Computed values

1. YMgCu2Si2 (P-3m1): r2SCAN main component V_zz of the EFG tensor at Y 0.37 ×10²¹ V/m², Y quadrupolar asymmetry parameter η_Q 0.00, main component V_zz of the EFG tensor at Mg 0.00 ×10²¹ V/m², main component V_zz of the EFG tensor at Cu 3.59 ×10²¹ V/m², Cu quadrupolar asymmetry parameter η_Q 0.00, unsigned quadrupole coupling constant (QCC) of Cu 19.1 MHz
2. Bi2PbTe2Se2 (R-3m): r²SCAN+rVV10 main component V_zz of the EFG tensor at Pb 0.00 ×10²¹ V/m², main component V_zz of the EFG tensor at Bi 0.46 ×10²¹ V/m², Bi quadrupolar asymmetry parameter η_Q 0.00, unsigned quadrupole coupling constant (QCC) of Bi 4.65 MHz, highest nuclear quadrupole resonance frequency of bismuth 0.775 MHz, main component V_zz of the EFG tensor at Te -2.74 ×10²¹ V/m²
3. Ba2AgAu7 (P-4m2): r2SCAN main component V_zz of the EFG tensor at Ba 1.95 ×10²¹ V/m², Ba quadrupolar asymmetry parameter η_Q 0.60, unsigned quadrupole coupling constant (QCC) of Ba 11.2 MHz, highest nuclear quadrupole resonance frequency of barium 5.91 MHz, main component V_zz of the EFG tensor at Ag 6.17 ×10²¹ V/m², Ag quadrupolar asymmetry parameter η_Q 0.00
4. Ag5SiO4 (Pnnm): r2SCAN main component V_zz of the EFG tensor at Si 0.69 ×10²¹ V/m², Si quadrupolar asymmetry parameter η_Q 0.46
5. NaSbBr2Cl4 (P4_2/m): r²SCAN+rVV10 main component V_zz of the EFG tensor at Cl 23.9 ×10²¹ V/m², Cl quadrupolar asymmetry parameter η_Q 0.12, unsigned quadrupole coupling constant (QCC) of Cl 47.1 MHz, highest nuclear quadrupole resonance frequency of chlorine 23.6 MHz
6. VUBiO6 (P-31c): r²SCAN+U main component V_zz of the EFG tensor at Bi -5.36 ×10²¹ V/m², Bi quadrupolar asymmetry parameter η_Q 0.00, unsigned quadrupole coupling constant (QCC) of Bi 54.7 MHz, highest nuclear quadrupole resonance frequency of bismuth 9.12 MHz, main component V_zz of the EFG tensor at V 7.22 ×10²¹ V/m², V quadrupolar asymmetry parameter η_Q 0.00
7. Pb2Te2O7 (Cm): r2SCAN main component V_zz of the EFG tensor at Pb 7.72 ×10²¹ V/m², Pb quadrupolar asymmetry parameter η_Q 0.51
8. AgSrSb (P-62m): r²SCAN+rVV10 main component V_zz of the EFG tensor at Sr 3.23 ×10²¹ V/m², Sr quadrupolar asymmetry parameter η_Q 0.13, unsigned quadrupole coupling constant (QCC) of Sr 23.8 MHz, highest nuclear quadrupole resonance frequency of strontium 3.96 MHz, main component V_zz of the EFG tensor at Ag 1.82 ×10²¹ V/m²
9. RhCoLa2Si4 (Amm2): r2SCAN main component V_zz of the EFG tensor at Co -2.16 ×10²¹ V/m², Co quadrupolar asymmetry parameter η_Q 0.20, unsigned quadrupole coupling constant (QCC) of Co 21.9 MHz, highest nuclear quadrupole resonance frequency of cobalt 4.68 MHz, main component V_zz of the EFG tensor at Rh -3.07 ×10²¹ V/m², Rh quadrupolar asymmetry parameter η_Q 0.07
10. Mn2Fe5Al (I4/mmm): r2SCAN main component V_zz of the EFG tensor at Mn -4.05 ×10²¹ V/m², Mn quadrupolar asymmetry parameter η_Q 0.00, unsigned quadrupole coupling constant (QCC) of Mn 32.3 MHz, highest nuclear quadrupole resonance frequency of manganese 9.70 MHz, main component V_zz of the EFG tensor at Al -0.35 ×10²¹ V/m², Al quadrupolar asymmetry parameter η_Q 0.00
11. UAsS (P4/nmm): r2SCAN main component V_zz of the EFG tensor at As -27.4 ×10²¹ V/m², As quadrupolar asymmetry parameter η_Q 0.00, unsigned quadrupole coupling constant (QCC) of As 206 MHz, highest nuclear quadrupole resonance frequency of arsenic 103 MHz, main component V_zz of the EFG tensor at S -1.64 ×10²¹ V/m², S quadrupolar asymmetry parameter η_Q 0.00
12. VFrS3 (P-1): r²SCAN+rVV10 main component V_zz of the EFG tensor at Fr 10.6 ×10²¹ V/m², Fr quadrupolar asymmetry parameter η_Q 0.56, main component V_zz of the EFG tensor at V -4.68 ×10²¹ V/m², V quadrupolar asymmetry parameter η_Q 0.55, unsigned quadrupole coupling constant (QCC) of V 5.89 MHz, highest nuclear quadrupole resonance frequency of vanadium 1.22 MHz
13. KBaVCl6 (P-31c): r²SCAN+U+rVV10 main component V_zz of the EFG tensor at K 0.92 ×10²¹ V/m², K quadrupolar asymmetry parameter η_Q 0.00, unsigned quadrupole coupling constant (QCC) of K 1.34 MHz, highest nuclear quadrupole resonance frequency of potassium 0.669 MHz, main component V_zz of the EFG tensor at Ba 9.22 ×10²¹ V/m², Ba quadrupolar asymmetry parameter η_Q 0.00
14. InRu5Y2B2 (P4/mbm): r2SCAN main component V_zz of the EFG tensor at B 0.26 ×10²¹ V/m², B quadrupolar asymmetry parameter η_Q 0.74, unsigned quadrupole coupling constant (QCC) of B 0.252 MHz, highest nuclear quadrupole resonance frequency of boron 0.137 MHz
15. SnCu3Pd4 (P4/mmm): r2SCAN main component V_zz of the EFG tensor at Pd 3.17 ×10²¹ V/m², Pd quadrupolar asymmetry parameter η_Q 0.62, unsigned quadrupole coupling constant (QCC) of Pd 50.6 MHz, highest nuclear quadrupole resonance frequency of palladium 14.3 MHz, main component V_zz of the EFG tensor at Sn 2.37 ×10²¹ V/m², Sn quadrupolar asymmetry parameter η_Q 0.00
16. V2AtCl5 (Pm): r²SCAN+U+rVV10 main component V_zz of the EFG tensor at V 7.48 ×10²¹ V/m², V quadrupolar asymmetry parameter η_Q 0.76, unsigned quadrupole coupling constant (QCC) of V 9.41 MHz, highest nuclear quadrupole resonance frequency of vanadium 1.89 MHz, main component V_zz of the EFG tensor at At -62.1 ×10²¹ V/m², At quadrupolar asymmetry parameter η_Q 0.98
17. BiAlNi2Zr2 (I-42d): r2SCAN main component V_zz of the EFG tensor at Bi 7.99 ×10²¹ V/m², Bi quadrupolar asymmetry parameter η_Q 0.00, unsigned quadrupole coupling constant (QCC) of Bi 81.5 MHz, highest nuclear quadrupole resonance frequency of bismuth 13.6 MHz
18. NaNbO3 (sodium niobate) (Pmn2_1): r2SCAN main component V_zz of the EFG tensor at Nb -2.47 ×10²¹ V/m², Nb quadrupolar asymmetry parameter η_Q 0.80, unsigned quadrupole coupling constant (QCC) of Nb 19.1 MHz, highest nuclear quadrupole resonance frequency of niobium 3.01 MHz; vs measured: NaNbO3 (Pmc21): field gradient asymmetry 0.7 (for Nb, give or take 0.1, by nuclear magnetic resonance), quadrupole coupling 20.3 MHz (for Nb, for ⁹³Nb, by nuclear magnetic resonance)
19. LaScS2 (R3m): r2SCAN main component V_zz of the EFG tensor at La -6.36 ×10²¹ V/m², La quadrupolar asymmetry parameter η_Q 0.00, unsigned quadrupole coupling constant (QCC) of La 31.7 MHz, highest nuclear quadrupole resonance frequency of lanthanum 6.79 MHz, main component V_zz of the EFG tensor at Sc -0.53 ×10²¹ V/m², Sc quadrupolar asymmetry parameter η_Q 0.00
20. Ag2TlNaTe2 (P-3m1): r²SCAN+rVV10 main component V_zz of the EFG tensor at Ag 13.0 ×10²¹ V/m², Ag quadrupolar asymmetry parameter η_Q 0.00, main component V_zz of the EFG tensor at Te -19.9 ×10²¹ V/m², Te quadrupolar asymmetry parameter η_Q 0.00
21. CaNiUS3 (Cmcm): r2SCAN main component V_zz of the EFG tensor at Ca 1.69 ×10²¹ V/m², Ca quadrupolar asymmetry parameter η_Q 0.79, unsigned quadrupole coupling constant (QCC) of Ca 1.67 MHz, highest nuclear quadrupole resonance frequency of calcium 0.334 MHz, main component V_zz of the EFG tensor at Ni -1.73 ×10²¹ V/m², Ni quadrupolar asymmetry parameter η_Q 0.00
22. IrVTaTi (Pmmm): r2SCAN main component V_zz of the EFG tensor at Ti 0.84 ×10²¹ V/m², Ti quadrupolar asymmetry parameter η_Q 0.56, unsigned quadrupole coupling constant (QCC) of Ti 5.01 MHz, highest nuclear quadrupole resonance frequency of titanium 1.04 MHz, main component V_zz of the EFG tensor at Ta 9.57 ×10²¹ V/m²
23. Ca8P2N3 (C2/m): r2SCAN main component V_zz of the EFG tensor at P -2.71 ×10²¹ V/m², P quadrupolar asymmetry parameter η_Q 0.32
24. RuNi3Ca2Ge4 (P-4m2): r2SCAN main component V_zz of the EFG tensor at Ca -0.30 ×10²¹ V/m², Ca quadrupolar asymmetry parameter η_Q 0.92, unsigned quadrupole coupling constant (QCC) of Ca 0.300 MHz, highest nuclear quadrupole resonance frequency of calcium 0.058 MHz, main component V_zz of the EFG tensor at Ru 0.76 ×10²¹ V/m², Ru quadrupolar asymmetry parameter η_Q 0.00